r2SCAN+U+rVV10 run on cubic SnMn3Cs4Cl12 in Im-3m finished: maximum spin moment within an atomic sphere = 4.43 Bohr magnetons
DFT-r2SCAN run on hexagonal Zr5Sb3As in P6_3/mcm finished: zz component of the Sb electric-field-gradient tensor in its principal axis system = 10.3 ×10²¹ V/m², EFG asymmetry parameter η at the Sb site = 0.13, Sb NQCC (absolute value) = 135 MHz, highest-frequency Sb NQR line = 40.4 MHz, zz component of the As electric-field-gradient tensor in its principal axis system = 10.2 ×10²¹ V/m², EFG asymmetry parameter η at the As site = 0.00
r2SCAN+rVV10 run on monoclinic C7H6O2 in P2_1/c finished: electron effective mass along the c axis = 8.4 m0, b-axis electron effective mass = 20 m0
DFT-r2SCAN run on rhombohedral In3Au4La in R-3m finished: hyperbolic window width = 0.00 eV, average interband ε₂ between 800 and 2500 nm = 46
DFT-HSE06 run on Sr2SnO4 in P21/c finished: theoretical E_gap = 4.10 eV; vs experimental value: Sr2SnO4 (Cmce): optical gap = 4.6 eV (roughly, at an unstated temperature, by optical absorption)
harmonic phonons (r2SCAN, with PBEsol+U's Born charges) run on monoclinic In5Ni3Zn2Li5O15 in Cm finished: r2SCAN ZPE = 58.8 meV atom⁻¹, maximum phonon frequency (r2SCAN) = 647 cm-1, softest cell-doubling zone-boundary phonon in r2SCAN (imaginary frequencies given as negative) = 31 cm-1, upper-to-lower edge frequency ratio of the lowest phonon band gap (r2SCAN, 1 if no gap) = 1, volumetric lattice heat capacity CV/V at 298 K from r2SCAN harmonic phonons = 3.13 MJ/(m³·K)
DFT-r2SCAN run on cubic Ni7Mn in Fm-3m, (100)-oriented surface finished: surface energy σ = 2.48 J m-2
r2SCAN+rVV10 run on TaN(11-20) [P-6m2] on AgCoO2(0001) [P6_3/mmc] finished: shortest distance across the interface = 2.77 Å, potential step due to the interface dipole = 0.686 eV
r2SCAN shifted to the HSE06 gap run on rhombohedral YbAl3B4O12 in R32 finished: zero-frequency electronic refractive index = 1.68, ion-clamped dielectric constant = 2.81, n(589 nm) = 1.69, double refraction at long wavelengths = 0.074, birefringence at a wavelength of 589 nm = 0.083, νd = 50
G0W0@r2SCAN run on Li2PbGeS4 in I-42m, on the r2SCAN structure finished: theoretical min. direct gap = 3.63 eV
DFT-r2SCAN run on tetragonal PtNbTi2 in P4_2/mmc finished: worst-axis resistivity scaling figure of merit ρ0 × λ = 22.5 ×10⁻¹⁶ Ω m²
Boltzmann equation in PET-MAD, on a structure that the potential relaxed and DFT didn't run on trigonal Y3LaPbGe3O13 in P-3, temperature: 300 finished: isotropic average of the lattice thermal conductivity κl at room temperature from MLP-based BTE calculations = 1.13 W/(m K), lattice thermal conductivity along the most conductive direction at room temperature from the Boltzmann transport equation with a machine-learned potential = 1.52 W/(m K), κL along the lowest-κ direction at room temperature (MLIP, BTE) = 0.94 W/(m K), lattice thermal conductivity anisotropy ratio κ_max/κ_min at room temperature (BTE, machine-learned potential) = 1.61, MLIP-BTE average κ_lat at room temperature with no isotope scattering = 1.13 W/(m K), average fractional linewidth Γ/ω at room temperature from the phonon BTE with an ML potential = 4.08 %
DFT-r2SCAN run on tetragonal ordered Sn0.25Ge0.75 in P-4m2, at 300 K finished: heat-carrier mean free path (median) = 240 nm, median speed of heat-carrying phonons = 2.4 km s⁻¹, median relaxation time of heat-carrying phonons = 100 ps
DFT-r2SCAN run on La2Be2O5 in C2/c finished: bulk modulus B = 153 GPa
DFT-PBEsol run on tetragonal RuTiSr2O6 in P4/mmm, P4/mmm order with 67% unlike pairs finished: volume = 11.8 Å^3/atom
r2SCAN+U and HSE06 run on triclinic ZnFeC2O6 in P-1 finished: highest LO frequency of the IR-active modes = 1584 cm-1
DFT-r2SCAN run on Ti4InGaN2 in P-6m2, (0001) surface, ending in half a plane of In over Ti finished: workfunction = 4.48 eV
r2SCAN+rVV10 run on CaLaBiTe in R3m finished: bulk modulus B = 44 GPa
DFT-r2SCAN run on tetragonal In5Cu in P4/mmm finished: closest Cu–In contact distance = 2.82 Å, first-neighbor distance r(In–In) = 3.14 Å
r2SCANh run on GaP finished: bulk modulus B = 90 GPa; vs experimental value: bulk modulus = 88.7 GPa
r2SCAN+rVV10 run on monoclinic CuSi2P3 in Cc, (010)-oriented surface finished: surface energy σ = 1.09 J m-2
DFT-r2SCAN run on Hf5Fe4In in P4/mmm (remark: metallic, and in good metals electrons carry most of the heat) finished: Pugh's ratio B/G = 2.19, longitudinal sound velocity vL = 4.17 km s⁻¹, shear wave velocity = 2.22 km s⁻¹, mean sound velocity vm = 2.48 km s⁻¹, Debye temperature θD = 289 K, theoretical minimum κL = 0.73 W/(m K)
r2SCAN with spin–orbit coupling run on trigonal Mo2GaRbO8 in P-3m1 finished: spin splitting ΔEVB = 0.00 meV, valence-band spin-splitting strength αv = 0.00 eV Å, spin-orbit-induced spin splitting in the conduction band = 0.00 meV, SOC-induced spin-splitting parameter α (conduction band) = 0.00 eV Å
DFT-r2SCAN run on hexagonal GaAuLa in P-6m2 finished: volume-normalized absorption cross section of a small nanosphere in water (400–700 nm) = 20 μm²/μm³, volume-normalized absorption cross section of a small nanosphere in water (700–1350 nm) = 5.7 μm²/μm³
DFT-HSE06 run on amorphous La55Si35Ti10 oxide (remark: a learned potential made the glass) finished: theoretical energy gap including band tails = 5.090 eV
DFT-PBEsol run on tetragonal Pd8Nb in I4/mmm (remark: without LO-TO splitting) finished: highest phonon wavenumber at q = 0 (without LO–TO splitting) = 216 cm-1
DFT-r2SCAN run on cubic Al10Mn in Fd-3m, (100)-oriented surface, terminated by a half layer of Al, with 2 Al beneath finished: workfunction = 4.20 eV
DFT-r2SCAN run on orthorhombic Al3ZrSc2 in Imma finished: shear modulus G = 54.2 GPa, Young modulus = 135 GPa, negative ratio of transverse to axial strain = 0.25, mass density = 3.76 g/cm3, K = 90.0 GPa, universal anisotropy index (5G_V/GR + KV/KR − 6) = 1.4
HSE06 with spin–orbit coupling run on CdS0.6875Se0.0625Te0.25/GaSb interface grown on GaSb(110) finished: valence band discontinuity ΔEv (positive if higher in CdS0.6875Se0.0625Te0.25) = -1.358 eV, theoretical band gap of CdS0.6875Se0.0625Te0.25 = 1.368 eV, theoretical band gap of GaSb = 0.593 eV
the learned potential PET-MAD, at its own relaxed structure and not DFT's run on Ru2Sn3 in P-3m1 finished: volume V after geometry optimisation with a machine-learned force field = 19.22 Å^3/atom, formation energy ΔEf with structures relaxed and evaluated by a machine-learned interatomic potential = -0.036 eV atom⁻¹, ΔE_MLIP vs. competing phases (all phases MLIP-relaxed) = 115 meV atom⁻¹; vs experimental value: Ru2Sn3 (P-4c2): volume = 18.88 Å³/atom (diffraction)
DFT-r2SCAN run on MgNi2-type Mg2Th finished: 6d-projected local density of states at the Fermi level per eV per thorium atom = 1.41, 5f-projected local density of states at the Fermi level per eV per thorium atom = 0.26
DFT-r2SCAN run on Y4CuIn in P21/m, Sr substituting for Y (12-fold site), 1 in 16 finished: ΔE_sub = 0.49 eV